Computed values

crystal; symmetry; case; theory; remark; result; expt.
gallium aluminum arsenide Ga3AlAs4; R3m; -; DFT-LDA; -; hole conductivity effective mass (directional harmonic mean) 0.104 m_e; -
CsAu; Pm-3m; -2.4% biaxial strain in the (110) plane; RPBE+D3; -; "hole conductivity effective mass (directional harmonic mean) 0.286 m_e; strain energy Es 2.462 meV/atom; half-trace of the in-plane stress tensor (compression negative) -0.351 GPa"; -
In5Ga3Se5S3; Pm; (001) plane strained biaxially by +3%, remaining dimensions unchanged; r²SCAN+D3(BJ); -; "hole conductivity effective mass (directional harmonic mean) 0.274 m_e; strain energy Es 15.00 meV/atom; half-trace of the in-plane stress tensor (compression negative) 2.924 GPa"; -
rhombohedral BaTiO3; R3m; uniaxially strained by +3% along [0001]; DFT-LDA; -; "hole conductivity effective mass (directional harmonic mean) 1.164 m_e; strain energy Es 8.294 meV/atom; uniaxial stress (+ tensile, − compressive) 7.168 GPa"; -
copper silver aluminum selenide CuAgAl2Se4; Pc; 2/2 superlattice; DFT-LDA; -; hole conductivity effective mass (directional harmonic mean) 0.324 m_e; -
YAgSTe; Pmm2; -; DFT (r2SCAN); -; hole conductivity effective mass (directional harmonic mean) 0.648 m_e; -
indium aluminum oxide InAlO3; R3m; -1.2% (0001) biaxial strain; DFT (PBEsol); doubtful; hole conductivity effective mass (directional harmonic mean) 1.449 m_e; -
GeSi11; C2; -; DFT (PBE); -; hole conductivity effective mass (directional harmonic mean) 0.210 m_e; -
aluminum nitride AlN; -; +1% (10-10) biaxial strain; GLLB-SC; -; hole conductivity effective mass (directional harmonic mean) 0.734 m_e; -
BAlN2; P-4m2; -; DFT-LDA; doubtful; hole conductivity effective mass (directional harmonic mean) 0.741 m_e; -
zinc selenide ZnSe; -; uniaxially strained by -1% along [001]; DFT (PBE); -; "hole conductivity effective mass (directional harmonic mean) 0.208 m_e; strain energy Es 0.341 meV/atom; uniaxial stress (+ tensile, − compressive) -0.456 GPa"; unstrained ZnSe (F-43m): hole mass = 0.6 m_e (density-of-states)
reidite (ZrSiO4); I41/a; -; DFT (PBEsol); -; "hole conductivity effective mass (directional harmonic mean) 1.467 m_e; Voigt–Reuss–Hill shear modulus 110.0 GPa; polycrystalline Young's modulus (Hill) 286.8 GPa; C11 436.9 GPa; C12 193.2 GPa"; "ZrSiO4 (I41/amd): shear modulus = 109.3 GPa (single crystal, 295 K, Voigt-Reuss-Hill average of measured adiabatic elastic constants); ZrSiO4 (zircon, I41/amd): Young's modulus = 165 GPa (ceramic, 298 K)"
cubic Li3Sb; -; -; PBEsol+D3(BJ); -; hole conductivity effective mass (directional harmonic mean) 0.274 m_e; -
cubic BAs; F-43m; +1.6% (111) biaxial strain; MS2; -; "hole conductivity effective mass (directional harmonic mean) 0.255 m_e; strain energy Es 7.820 meV/atom; half-trace of the in-plane stress tensor (compression negative) 5.880 GPa"; -
zinc-blende ZnS; -; (001) plane strained biaxially by +3%, remaining dimensions unchanged; optB88-vdW; -; "hole conductivity effective mass (directional harmonic mean) 0.365 m_e; strain energy Es 15.53 meV/atom; half-trace of the in-plane stress tensor (compression negative) 4.125 GPa"; unstrained ZnS (zincblende, F-43m): hole mass = 0.59 m_e (300 K)
rutile GeO2; P42/mnm; at 6 GPa; r²SCAN+D3(BJ); -; hole conductivity effective mass (directional harmonic mean) 1.265 m_e; -